Simulation summary

* HgCd3S2Te2 (space group P3m1), -1% uniaxial strain along [0001]: Stillinger-Weber (force field) volume 28.9 Å³ per atom
* CrNi2Ag (space group P4/mmm): LDA volume 11.7 Å³ per atom
* AuZrGe2 (space group P4/nmm): r2SCAN unscreened plasma energy of free electrons 4.46 eV, least unscreened plasma energy over polarisations 3.90 eV, lowest plasmon 16.16 eV, plasmonic quality −ε1/ε2 at 633 nm 0.10, sunlight absorbed by an opaque piece 38 %, daylight through a 10 nm film 18 %
* MgAgEu2 (space group Amm2): r2SCAN (remark: doubtful: it relaxed to a cell whose proportions differ from the given one's by over 8%) lowest optical phonon at the zone centre (negative if imaginary) 61.21 cm⁻¹
* K3CrF6 (space group Fm-3m): r²SCAN+U Curie Weiss temperature -1.1 K
* PaPdKSe3 (space group Cmcm): r²SCAN + spin-orbit coupling valence spin splitting 0.00 meV, valence spin splitting coefficient α 0.00 eV Å, conduction spin splitting 0.00 meV, conduction spin splitting coefficient α 0.00 eV Å
* C13H18N2O4 (space group Cc): r²SCAN+rVV10 hole mass (at 19° from [101]) 18 m_e, hole mass (at 6° from [10−1]) 38 m_e
* Sn2Cu2La3 (space group Immm): r2SCAN states at the Fermi level per eV per atom of its element (La 5d) 0.83, states at the Fermi level per eV per atom of its element (La 4f) 0.068, states at the Fermi level per eV per atom of its element (Cu 3d) 0.068, states at the Fermi level per eV per atom of its element (Sn 5s) 0.013, states at the Fermi level per eV per atom of its element (Sn 5p) 0.25
* TaLuO4 (space group Cmcm): PBEsol lowest optical phonon at the zone centre (negative if imaginary) 82.19 cm⁻¹, mean electronic relative permittivity 3.667, long-wavelength refractive index (mean over directions) 1.915; vs experiment: TaLuO4 (M'-type fergusonite, P2/a, P2/c): electronic permittivity = 4.18 (ceramic, 300 K, infrared reflectivity fit)
* Sb3S4 (space group R-3m): mBEEF (remark: doubtful: it includes the strain energy of another functional's geometry) formation energy -0.06 eV per atom
* K2USe3 (space group C2/m): HSE06 calculated band gap 2.18 eV
* amorphous Hf0.9Si0.1O1.45N0.36/Si interface: dielectric-dependent PBE0 (remark: a learned potential made the glass; this method failed its lab check) calculated insulator gap 4.941 eV
* Cu2Mn2Ca3Sb4 (space group P-3m1): r2SCAN electrons per atom (filled shells, Mn 3d) 5.4, band centre from the Fermi level (filled shells, Mn 3d) -4.07 eV, electrons per atom (filled shells, Cu 3d) 9.8, band centre from the Fermi level (filled shells, Cu 3d) -3.42 eV, electrons per atom (filled shells, Sb 5s) 1.7, band centre from the Fermi level (filled shells, Sb 5s) -10.12 eV
* MgGd2GeO6 (space group P2_1/c): HSE06 calculated least direct gap 6.62 eV
* Zr3As4 (space group I-43d): r2SCAN (remark: without LO-TO splitting) highest zone-center phonon 221 cm⁻¹
* Ga12Mn5 (space group Amm2), (102) face: r2SCAN surface energy 0.99 J/m²
* Bi2Se2S (space group R-3m), electrons: r²SCAN + spin-orbit coupling (remark: The undoped crystal's own electrons and holes change the coefficient by 10 μV/K or more up to 10¹⁸ per cm³ at 300 K, up to 10¹⁹ at 600 K and up to 10¹⁹ at 900 K, and the second set's often at heavier doping and lower temperature too. Those values hang on the gap, and on giving electrons and holes the same relaxation time. r2SCAN usually makes a gap too narrow. HSE06 gives these bands a gap of 0.13 eV) highest power factor over relaxation time (with a coefficient of at least 100 microvolt per K, 300 K) 1.5 ×10¹⁰ W/(m K² s), highest power factor over relaxation time (with a coefficient of at least 100 microvolt per K, 600 K) 6.2 ×10¹⁰ W/(m K² s)
* AlInZnS4 (space group I-4): r2SCAN quadrupole coupling size (In) 62.2 MHz, highest NQR line (In) 10.4 MHz, field gradient Vzz (Al) -0.31 ×10²¹ V/m², field gradient's asymmetry (Al) 0.00, quadrupole coupling size (Al) 1.09 MHz, highest NQR line (Al) 0.327 MHz
* CaLaZr2O6 (space group R32), on the lattice of CaLaTi2O6: PBEsol calculated band gap 0.00 eV
* CrY2N (space group R-3m), +3% biaxial strain in the (0001) plane: rSCAN volume 21.3 Å³ per atom
* Ir16NbHf15La8 (space group P-4m2): r2SCAN density 12.93 g/cm³, energy above competing phases 1 meV/atom, cohesive energy 7.07 eV/atom, states at Fermi level 0.76 per eV per atom
* PrBr2Cl (space group P2_1/m): HSE06 (remark: 4f levels left out) calculated least direct gap 4.69 eV
* ZnAl2Mg2S6 (space group C2/m): PBEsol hole mass (harmonic mean over directions) 0.711 m_e
* Ag2Te (space group P4/nmm): r2SCAN nearest neighbours (Ag–Te) 2.91 Å, nearest neighbours (Ag–Ag) 2.96 Å
* Sn3Zr5 (space group P6_3/mcm): r²SCAN+rVV10 magnetic moment 0.00 μB per atom
* Ga20Mo4Te (space group I4/m): r2SCAN resistivity times mean free path along worst axis 41.6 ×10⁻¹⁶ Ω m²
* ordered Hg0.5Zn0.5Se (space group Pmn2_1): PET-OMAD-S (machine-learned potential) bulk modulus 55 GPa
* Sc4AgInGa2 (space group R-3m): r2SCAN volume 20.0 Å³ per atom
* SiSe2 (space group P2_1/c): r²SCAN+rVV10 mean on site force constant (Si) 252 N/m, mean on site force constant (Se) 148 N/m
* C11H10N4O3S2 (space group P-1): r²SCAN+rVV10 nearest neighbours (C–H) 1.08 Å, nearest neighbours (C–N) 1.16 Å, nearest neighbours (C–C) 1.37 Å, nearest neighbours (O–S) 1.43 Å, nearest neighbours (C–O) 1.49 Å, nearest neighbours (C–S) 1.72 Å
* CaSnS2 (space group P4/mmm): r2SCAN shear modulus (Hill average) 34.07 GPa, Young's modulus (Hill average) 85.98 GPa, Poisson's ratio (Hill average) 0.262, longitudinal speed of sound in a polycrystal 5.224 km/s, transverse speed of sound in a polycrystal 2.967 km/s, elastic Debye temperature 340.9 K
* SnGaSr (space group P-6m2): r2SCAN formation energy -0.57 eV per atom